Simulation summary

YPd2Si2 [I4/mmm, No. 139] by r²SCAN => resistivity times mean free path along worst axis 14.7 ×10⁻¹⁶ Ω m²
Li(100) [Im-3m] deposited on CaZnF4(001) [I41/a] by r2SCAN+rVV10 (remark: this method failed a lab check: work of separation) => work of separation 1.47 J/m²
P2/c GdTaO4(001) on P63mc AlN(11-20) by r2SCAN+rVV10 => work of separation 3.14 J/m², shortest distance across 1.77 Å, interface dipole 0.776 eV
MgHf2O5 [Cmcm, No. 63] by HSE => theoretical least direct gap 6.44 eV, density 7.22 g/cm³, energy above competing phases 25 meV/atom
CuMnBO3 [P1, No. 1] by r2SCAN+U => net magnetic moment 0.00 μB per atom
Ba2YCu5S6 [C2/m, No. 12], p-type conduction by HSE06 + SOC => highest power factor over relaxation time (with a coefficient of at least 100 microvolt per K, 300 K) 5.8 ×10¹⁰ W/(m K² s)
K2NbSe3 [C2/m, No. 12] by r²SCAN => strongest hopping in the frontier d bands 0.217 eV, spread of the frontier d orbitals' levels 0.17 eV, width W of the frontier d bands 1.21 eV, dimensions in which the strong hoppings join the ions 2
Cu2MgSnSe4 [I-42m] by r²SCAN => elastic constant (C11) 76.7 GPa, elastic constant (C12) 52.2 GPa, elastic constant (C13) 49.8 GPa, elastic constant (C33) 77.8 GPa, elastic constant (C44) 30.4 GPa, elastic constant (C66) 33.7 GPa
Ta2MoSi2C5 [P3m1, No. 156], ordering with P3m1 symmetry, 21% of pairs unlike by PET-OMAD-S (machine-learned potential) => energy relative to the P3m1 order with 43% unlike pairs -27.16 meV/atom
ordered Mg7Ga0.5Al0.5 [P-6m2, No. 187] by r²SCAN => elastic constant (C11) 75.1 GPa, elastic constant (C12) 30.0 GPa, elastic constant (C13) 24.1 GPa, elastic constant (C33) 79.9 GPa, elastic constant (C44) 18.2 GPa
BaCaAs2 [P-62m] by r2SCAN + SOC (remark: The undoped crystal's own electrons and holes change the coefficient by 10 μV/K or more up to 10¹⁹ per cm³ at 300 K, up to 10²⁰ at 600 K and up to 10²⁰ at 900 K, and the second set's often at heavier doping and lower temperature too. Those values, of which some even have their sign reversed, hang on the gap, and on giving electrons and holes the same relaxation time. r2SCAN usually makes a gap too narrow. HSE06 gives these bands a gap of 0.46 eV) => undoped Seebeck coefficient (300 K) -238 μV/K, undoped Seebeck coefficient (600 K) -189 μV/K, undoped Seebeck coefficient (900 K) -171 μV/K
CaSmCuO3Cl [P4/nmm, No. 129] by r²SCAN => vibrational free energy (50 K) 49 meV/atom, vibrational free energy (100 K) 47 meV/atom, vibrational free energy (200 K) 35 meV/atom, vibrational free energy (298 K) 13 meV/atom, vibrational free energy (600 K) -92 meV/atom, vibrational free energy (1000 K) -290 meV/atom
Rh3Cu7 [Cm, No. 8] by r²SCAN => volume 12.3 Å³ per atom
Ba5(BO3)3F [Pnma, No. 62] by r²SCAN => electron density of states mass 0.60 m_e, effective density of conduction states at 300 K 1.2e+19 per cm³, distance to the next conduction band 0.29 eV, hole mass 6.5 m_e, hole density of states mass 6.2 m_e, effective density of valence states at 300 K 3.9e+20 per cm³
AuV2O6 [P-1, No. 2] by r2SCAN+U => formation energy -1.78 eV per atom
Ba2SnGeN [P21/m, No. 11] by r2SCAN+rVV10 => resistivity times mean free path along worst axis 232 ×10⁻¹⁶ Ω m²
Ag2CdO4 [I41/a, No. 88], mobile electrons by r2SCAN + SOC (remark: The undoped crystal's own electrons and holes change the coefficient by 10 μV/K or more up to 10¹⁹ per cm³ at 900 K, and the second set's often at heavier doping and lower temperature too. Those values hang on the gap, and on giving electrons and holes the same relaxation time. r2SCAN usually makes a gap too narrow. HSE06 gives these bands a gap of 2.15 eV) => Seebeck coefficient at 600 K (doping 1e+18 per cm³) -696 μV/K, Seebeck coefficient at 600 K (doping 1e+19 per cm³) -498 μV/K, Seebeck coefficient at 600 K (doping 1e+20 per cm³) -301 μV/K, Seebeck coefficient at 600 K (doping 1e+21 per cm³) -122 μV/K
NbSe2(0001) [P63/mmc] deposited on Ba4Sb2O(101) [I4/mmm] by r2SCAN+rVV10 => shortest distance across 3.09 Å, interface dipole 2.96 eV
Al3Y2GaN6 [P-6m2, No. 187] by GGA-PBEsol => lowest optical phonon at the zone centre (negative if imaginary) -274.7 cm⁻¹, mean electronic relative permittivity 6.354, long-wavelength refractive index (mean over directions) 2.521
GeAsS [Pnna, No. 52] by r2SCAN+rVV10 => vibrational free energy (50 K) 37 meV/atom, vibrational free energy (100 K) 33 meV/atom, vibrational free energy (200 K) 16 meV/atom, vibrational free energy (298 K) -12 meV/atom, vibrational free energy (600 K) -139 meV/atom, vibrational free energy (1000 K) -366 meV/atom
YAsO3 [R-3, No. 148] by r2SCAN+rVV10 => layer thickness between outermost nuclei 4.70 Å, layer strain when freed -0.7 %, layer spacing in the crystal 5.37 Å, shortest contact between layers 3.28 Å
MgHf3Ru4 [P4/mmm, No. 123] by r²SCAN => unscreened plasma energy of free electrons 5.30 eV, least unscreened plasma energy over polarisations 5.16 eV, lowest plasmon 12.87 eV, sunlight absorbed by an opaque piece 47 %, daylight through a 10 nm film 25 %, width of hyperbolic range 0.00 eV
Ba2CaGaTe5 [Cmc21, No. 36] by r2SCAN+rVV10 => net magnetic moment 0.00 μB per atom
Ba2LaPaO6 [P21/c, No. 14] by r²SCAN => mean electron effective mass 35.00 electron masses
monoclinic HfO2 [P21/c], Al on Hf's site next to Zr on Hf's site by HSE (remark: the host may rearrange around Al_Hf–Zr_Hf(+1)) => transition level above valence band (+1/0) 0.48 eV, transition level below conduction band (+1/0) 5.20 eV
La0.5Bi0.5AlO3/SrZr0.5Ge0.5O3 heterojunction, strained to LSAT (001) by a dielectric-dependent hybrid + SOC (remark: this method failed a lab check: barrier for electrons) => electron barrier from the first layer into the second 1.698 eV
TiGe2 [P6222, No. 180] by r²SCAN => zero point swelling 0.53 % of volume, volume at 300 K 15.99 Å³/atom, density at 300 K 6.68 g/cm³, static bulk modulus 124 GPa, bulk modulus at 0 K 121 GPa, bulk modulus at 300 K 118 GPa [observed: TiGe2 (Fddd): volume = 15.97 Å³/atom (diffraction); TiGe2 (TiSi2 type, Fddd): density = 6.69 g/cm³ (X-ray)]
CuTi3V2(PO4)6 [P1, No. 1] by HSE => theoretical band gap 1.63 eV
InSbO3 [R3m, No. 160] by HSE => theoretical band gap 4.19 eV
BaP3 [C2/m], at 600 K by r²SCAN => median free path (heat carriers) 16 nm, median speed (heat carriers) 2.3 km/s, median lifetime (heat carriers) 6.1 ps
AgInCl3Br [P1, No. 1] by LDA => lowest optical phonon at the zone centre (negative if imaginary) 29.17 cm⁻¹
TiCoNiIn [F-43m] by r2SCAN + SOC => orbital moments (spins along a, Co) 0.048 μB, orbital moments (spins along a, Ni) 0.026 μB